1. Ga1 Sn3 [Pm-3m]: HISS atomic volume 25.2 Å³/atom
2. ZrRuRhIn [F-43m]: r2SCAN meta-GGA unscreened Drude ħω_p 1.89 eV, energy of the lowest-lying plasmon 13.94 eV, total solar absorptance of an opaque surface 47 %, visible transmittance T_vis at a film thickness of 10 nm 27 %, average interband contribution to Im(ε) in the 800–2500 nm range 33
3. YB2 on AlN(0001): r2SCAN meta-GGA interfacial energy 1.66 J/m^2
4. As5 Ga4 In1 [I-4m2]: r2SCAN meta-GGA formation enthalpy -0.43 eV per atom
5. As1 Ru1 V1 [F-43m], As-site S, under the most favorable growth conditions for the defect: r2SCAN with HSE06 band edges (remark: further charges may be stable) ΔH_f (E_F = E_VBM + E_g/2) 1.58 eV
6. Mg1 Te2 Zn1 [Cm]: r2SCAN+rVV10 spontaneous polarisation 47.2 μC cm⁻², upper-bound estimate of the polarization reversal barrier E_b 206 meV/atom, potential-well depth of the polar phase (upper limit) 74.4 meV/atom, upper bound on the theoretical polarization switching field 70.8 MV/cm, total-energy difference E(nonpolar reference) − E(polar) 74.4 meV/atom
7. Ba2 O5 Y2 [C2/m], (001) surface plane, half a plane of O termination above Ba: r2SCAN meta-GGA isotropic surface stress f (tensile positive) 1.2 N/m
8. Nb1 Sn2 Ta5 [P-4m2]: r2SCAN meta-GGA elastic tensor component C11 306 GPa, elastic tensor component C12 136 GPa, elastic tensor component C13 127 GPa, elastic tensor component C33 298 GPa, elastic tensor component C44 21.1 GPa, elastic tensor component C66 23.8 GPa
9. In1 Te1 [R-3m], biaxially strained by -2.4% in the (0001) plane, cell otherwise fixed: PBE0 theoretical E_g 1.59 eV [measured: unstrained In1 Te1 (I4/mcm): band gap = 0.22 eV (polycrystal, optical absorption)]
10. La2 O2 S3 Sn1 [Pnma], (011) surface plane, La termination above S, from the bulk band edges: r2SCAN meta-GGA surface ionisation energy 5.11 eV
11. As1 Ba1 F1 Mg1 [P4/nmm], Ba-site Nd: r2SCAN with HSE06 band edges (remark: further charges may be stable; 4f levels left out) (+/0) level relative to the valence band maximum 1.96 eV, (+/0) level's depth below the conduction band minimum 0.24 eV
12. As1 B2 N1 [Pmn2_1]: optPBE-vdW D(E) averaged from about 0.4 eV below to about 0.4 eV above E_F 0.056 states/eV per atom
13. Br12 S1 Sn7 [R-3], Sn-119 Mossbauer data: r2SCAN+rVV10 mean IS (vs. CaSnO3 or SnO2) 4.14 mm/s
14. SrPdSnGe2 [I4mm], (001) surface, ending in half a plane of Sr over Pd: r2SCAN meta-GGA electron work function 2.01 eV
15. Co2 Ga5 Nd1 [Immm], (110) surface plane, spin-restricted: r2SCAN meta-GGA electron work function 3.63 eV
16. Ti5Si3(10-10)/HfO2(010) [Pbca] junction: r2SCAN+rVV10 shortest nearest-neighbour distance across the interface 2.01 Å, potential step due to the interface dipole -0.362 eV
17. orthorhombic HgO, sheared by +2.25% between the [100] and [001] axes: HSE06+D3 (remark: doubtful: two programs disagree under rVV10) theoretical E_g 2.59 eV [measured: unstrained HgO (montroydite, Pnma): band gap = 1.9 eV]
18. Rb3Np3ZrSe8 [R-3m]: r2SCAN+rVV10 energy above the convex hull 4 meV/atom, cohesive energy E_c 4.73 eV per atom, mass density 5.71 g/cm3, formation energy per atom including spin-orbit coupling -1.675 eV per atom
19. cubic double perovskite Ba2MgWO6: HSEsol theoretical E_g 4.41 eV
20. Ba4 La1 O12 Ru3 [C2/m]: r2SCAN meta-GGA average volume of barium atoms by Bader partitioning 23.5 Å^3, average volume of lanthanum atoms by Bader partitioning 17.6 Å^3, average volume of ruthenium atoms by Bader partitioning 10.1 Å^3, average volume of oxygen atoms by Bader partitioning 13.5 Å^3
21. Cu1 F4 Sr1 [I4/mcm]: r2SCAN meta-GGA root-mean-square displacement of Sr along one axis at 0 K 0.040 Å, root-mean-square displacement of Cu along one axis at 0 K 0.044 Å, root-mean-square displacement of F along one axis at 0 K 0.067 Å
22. tetragonal spinel Cu2GeO4, (001) surface plane, half a plane of Cu termination above 2 O, from the bulk band edges: HSE06 hybrid DFT surface ionisation energy 9.93 eV
23. Ba2Au2SnSbGe4 [Amm2]: PET-OMat-S (machine-learned potential) lowest Γ-point phonon frequency excluding acoustic modes (imaginary reported as negative) 48.81 cm-1
24. NiCr2S4 [C2/m]: r2SCAN meta-GGA energy above the convex hull 10 meV/atom, cohesive energy E_c 4.24 eV per atom, mass density 4.28 g/cm3